Computed values

| compound | space group | system | method | atomic volume [Å³/atom] | observed |
|---|---|---|---|---|---|
| Ir2P | Fm-3m | - | GGA-PBE | 14.5 | volume = 14.19 Å³/atom (diffraction) |
| B2 MgAg | Pm-3m | - | PET-OMAD-S (machine-learned potential) | 17.7 | volume = 18.00 Å³/atom (diffraction) |
| HgMgPd2 | P4/mmm | - | r2SCAN meta-GGA | 16.6 | - |
| F2Li4Pd | I4/mmm | - | r2SCAN meta-GGA | 10.9 | - |
| Be2Cu2NiZr | Cmmm | - | r2SCAN meta-GGA | 12.0 | - |
| RuTe2 | P2_1/m | - | r²SCAN+rVV10 | 24.3 | RuTe2 (Pnnm): volume = 22.66 Å³/atom (diffraction) |
| GaLa3 | I-42m | - | r²SCAN+rVV10 | 31.5 | - |
| LaMoO6SrTi | Pc | - | HSE06 hybrid DFT | 12.4 | - |
| F6GaLiRb2 | R-3m | - | r2SCAN meta-GGA | 14.0 | volume = 14.17 Å³/atom (diffraction) |
| CaGeNi5Si2 | Cmcm | - | r2SCAN meta-GGA | 13.9 | - |
| hexagonal diamond Si | - | 4 GPa | Tersoff (force field) | 19.3 | Si (Fd-3m) at ambient pressure: volume = 20.02 Å³/atom (298 K, diffraction) |
| Br6Cs2Sn | Fm-3m | - | GGA-PBE | 39.6 | - |
| Na4IBr3 | Pm-3m | - | TPSS | 29.3 | - |
| AsB2Sb | R3m | [0001] axis strained uniaxially by -1.5% | GGA-PBEsol | 15.6 | - |
| ClInSe | Pmn2_1 | - | r²SCAN+rVV10 | 29.5 | - |
| CNNaO | R3m | - | vdW-DF | 14.9 | volume = 13.93 Å³/atom (diffraction) |